Calculated properties

Crystal; Symmetry; Case; Method; Remark; Cell volume per atom [Å³/atom]; lab value
tetragonal ZnHgRbF6; #131; -; DFT (r2SCAN); -; 16.2; -
orthorhombic SnNbTi2; #40; -; MACE-MPA-0 (machine-learned potential); -; 18.2; -
tetragonal SrB2C2; #140; -; DFT-PBEsol; -; 11.6; -
bcc Au; -; -; DFT-PBEsol; -; 17.0; Au (Fm-3m): volume = 16.88 Å³/atom (293 K, diffraction)
orthorhombic RhMo5Nb6; #71; -; DFT (r2SCAN); -; 16.5; -
AlMn2B2 MAB phase; -; ↑↑↓ spin order; DFT (LDA); doubtful; 8.6; AlMn2B2 (Cmmm): volume = 9.35 Å³/atom (diffraction)
cubic ordered Mg2Si0.25Ge0.75; #221; -; DFT (r2SCAN); -; 21.3; -
tetragonal AgCuCa10; #139; -; r²SCAN+SOC; -; 36.1; -
tetragonal SnMg2Te4; #121; -; WC; -; 34.7; -
MnPd4H; Amm2; -; DFT (r2SCAN); -; 12.9; -
Cu5O2(AsO4)2; P-1; -; r²SCAN+U; -; 12.0; -
tetragonal AlGaSrSe4; #125; -; r²SCAN+rVV10; -; 26.5; -
monoclinic Lu3YCa2O8; #8; -; DFT-PBEsol; -; 13.4; -
monoclinic Pu3CuLi4Se8; #12; -; DFT (r2SCAN); -; 23.0; -
YHg2; P6/mmm; -; DFT (r2SCAN); -; 23.8; volume = 23.23 Å³/atom (diffraction)
4Hb-TaS2; -; -; rev-vdW-DF2; -; 19.0; TaS2 (Fmm2): volume = 35.06 Å³/atom (diffraction)
monoclinic AlBi2Te2BrCl4; #15; -; r²SCAN+rVV10; -; 29.8; volume = 29.36 Å³/atom (100 K, diffraction)
monoclinic AlAu2LaO4; #12; -; optPBE-vdW; -; 15.4; -
tetragonal MgBa4O5; #87; -; rSCAN; -; 18.7; -
ScRuRhGa; Pmmm; -; DFT (r2SCAN); -; 14.7; -
tetragonal InPtPd4Ge; #123; -; DFT (r2SCAN); -; 16.2; -
tetragonal Cu2GeO4; #88; -; HSE06+D3; -; 11.4; -
cubic TaZrCa2O6; #225; -; DFT (r2SCAN); -; 13.3; -
La2Ru2In; C2/c; -; DFT (r2SCAN); -; 23.9; -